First-principles data

triclinic KBa₂In₃Br₈ (P1) / G0W0 with spin-orbit coupling / computed energy gap 4.6 eV
gahnite (ZnAl₂O₄), external pressure of 3 GPa / PBEsol / lowest zone-centre optic mode frequency (negative when imaginary) 190.5 cm⁻¹ / average κL at room temperature 30.98 W/(m K) / κl,avg (300 K, no isotope scattering) 31.90 W/(m K); vs measured: ZnAl2O4 (Fd-3m) at ambient pressure: thermal conductivity = 27.3 W/(m K) (ceramic, 97.0% dense, xenon flash)
orthorhombic InOF (Fddd) / r2SCAN+rVV10 with independent particles and HSE06's gap, where absorption reaches 1 per μm / photon energy at α = 1 × 10⁴ cm⁻¹ 3.51 eV
hexagonal CsLiWO₄ (P6₃) / r2SCAN / density ρ 4.59 g cm⁻³ / signed distance to the hull of all other phases (positive above) 6 meV atom⁻¹ / atomization energy per atom 5.50 eV atom⁻¹
tetragonal Ba₂FeSbO₆ (P4/mmm) / r2SCAN / density ρ 6.80 g cm⁻³ / signed distance to the hull of all other phases (positive above) 19 meV atom⁻¹ / atomization energy per atom 5.17 eV atom⁻¹
cubic LiMgAuGe (F4̄3m) / PBE / density ρ 7.42 g cm⁻³ / signed distance to the hull of all other phases (positive above) 76 meV atom⁻¹ / atomization energy per atom 2.84 eV atom⁻¹ / total density of states (TDOS) at EF 0.171 per eV per atom
orthorhombic CuGeO₃ / constrained RPA (on PBEsol's bands without spin) / cRPA Hubbard U for the frontier d bands 3.2 eV / correlation strength U/W of the frontier d bands from constrained RPA 2.77 / ratio of the intersite electron-transfer energy cost to the hopping-induced orbital broadening 2.63
rhombohedral Rb₃La₂AuO₄ (R3̄m) / r2SCAN / shear modulus G 29 GPa / modulus of elasticity in tension 73 GPa
Cu4B4S7 (C2) / r2SCAN / density ρ 4.22 g cm⁻³ / atomization energy per atom 4.30 eV atom⁻¹
Co2TiIn (Fm-3m), double counting: fixed, kelvin: 600 / PBEsol+DMFT at 600 K with a fixed double counting / spectral weight on magnetic ions normalised to the total at the poorer edge of the DMFT energy gap, assigned 0 if there is no gap or a broad band sets it 0.0 %
tetragonal OsGaAl (P4/nmm) / HSE06 / computed energy gap 0.7 eV
L12 FePt₃ (Pm3̄m) / PBE / density ρ 17.88 g cm⁻³ / signed distance to the hull of all other phases (positive above) -95 meV atom⁻¹ / atomization energy per atom 5.60 eV atom⁻¹ / total density of states (TDOS) at EF 0.90 per eV per atom; vs measured: density = 18.42 g/cm³ (isoferroplatinum, calculated from X-ray cell)
rhombohedral Na₄CaP₂ (R3̄m) / HSE06 / computed energy gap 1.6 eV
trigonal Cd₅O₄(OH)₂ (P3̄m1) / r2SCAN+D4 / enthalpy of formation -1.2 eV atom⁻¹
rhombohedral Li₈Co₃S₈ (R3m) / r2SCAN (remark: the magnetic order is undecided) / total magnetic moment per atom 0.0 Bohr magnetons per atom
orthorhombic Ac₂SnTe₄Se₃ (Ama2), wavelength: 633, thickness: 10 / r2SCAN+rVV10 / yellowness (b*) -4 / CIELAB chroma C*ab 8 / flat-surface absorptance averaged over the solar spectrum 46 % / visible light transmission (VLT) at 10 nm film thickness 60 % / hyperbolic window width ΔE 1.67 eV / reflectance difference between polarizations at 633 nm 29 points
rhombohedral LiSc₂Po₂Te₂ (R3̄m) / r2SCAN+rVV10 / density ρ 6.27 g cm⁻³ / signed distance to the hull of all other phases (positive above) 110 meV atom⁻¹ / atomization energy per atom 3.94 eV atom⁻¹ / total density of states (TDOS) at EF 0.32 per eV per atom
tetragonal ScGa₃P₄ (I4̄2m) / r2SCAN+rVV10 / density ρ 3.63 g cm⁻³ / signed distance to the hull of all other phases (positive above) 221 meV atom⁻¹ / atomization energy per atom 4.03 eV atom⁻¹
orthorhombic Ag₂TiSe₃ (Fmm2) / HSE06+D3 / computed lowest direct bandgap 0.51 eV / density ρ 5.26 g cm⁻³
orthorhombic CsRbPtAs₂ (Cmcm) / HSE06 / computed lowest direct bandgap 1.37 eV
elpasolite Rb₂KFeF₆, start: r²SCAN / G₀W₀@r2SCAN / r2SCAN+G0W0 band gap 6.70 eV / spin-conserving Eg^dir (G0W0/r²SCAN) 8.49 eV / exchange splitting of the conduction band minimum from G0W0 on top of r2SCAN 1.65 eV / exchange splitting of the valence band maximum from G₀W₀ on top of r²SCAN 2.03 eV
monoclinic CdZnSb₃I (Cc) / LDA (remark: doubtful) / hole effective mass (harmonic mean over directions) 0.587 m_e
monoclinic Pd₄SnPbGe₂ (Pm), periodic 1/1 multilayer / LAK / computed energy gap 0.0 eV
orthorhombic HgSiSe₃ (C222₁) / r2SCAN+rVV10 / density ρ 5.76 g cm⁻³ / signed distance to the hull of all other phases (positive above) 21 meV atom⁻¹ / atomization energy per atom 3.12 eV atom⁻¹
K2O (Pnma) / r2SCAN / average volume per atom 20 Å^3/atom; vs measured: K2O (Fm-3m): volume = 22.22 Å³/atom (diffraction)
rhombohedral AgBiS₂ (R3̄m) / r2SCAN / density ρ 7.11 g cm⁻³ / signed distance to the hull of all other phases (positive above) 8 meV atom⁻¹ / atomization energy per atom 3.08 eV atom⁻¹; vs measured: AgBiS2 (phase not stated): density = 7.02 g/cm³ (300 K, X-ray density)
rhombohedral GeSbAsSe₄ (R3m) / r2SCAN+rVV10 / electron density-of-states effective mass 0.95 m_e / minimum directional electron effective mass 0.20 m_e / heaviest principal electron mass 0.56 m_e / energy separation to the next conduction band at the CBM 0.50 eV / hole DOS mass 0.44 m_e / smallest principal effective mass of holes 0.28 m_e
6H-SiC (P63mc) / PBE / ΔE relative to the ZB phase -0.59 meV atom⁻¹
Nb2Se3S (P3m1) / optB86b-vdW / enthalpy of formation -0.9 eV atom⁻¹
K3ReO2(CN)4 (P-1) / r2SCAN / ion-clamped dielectric constant 2.55
tetragonal CdZnS₂ (P4̄m2), +2.4% biaxial strain parallel to (001) / RPBE / lowest zone-centre optic mode frequency (negative when imaginary) 71.39 cm⁻¹
orthorhombic Ba2SiO4 (Pnma), start: r²SCAN / G₀W₀@r2SCAN / lowest direct QP gap from one-shot GW starting from r2SCAN 7.47 eV / difference between the direct and fundamental band gaps (G0W0 from r2SCAN) 0.00 eV